With HSE12s, we obtain for a (11-20) slab of Ga4AlN2P3 (#160) (slab thickness = 5.4 Å) a calculated energy gap of 1.60 eV. With HSE06, we obtain for scandium(III) telluride (#15) a calculated energy gap of 0.57 eV. With HSE06 with spin-orbit coupling, we obtain for hexagonal lanthanum(III) bromide (#176) (structure relaxed with r2SCAN+rVV10) a calculated energy gap of 4.44 eV. Measurements on LaBr3 (P63/m) find a band gap of 5.9 eV. With HSE06, we obtain for Cs8Cd9Te15 (#8) a calculated energy gap of 1.01 eV.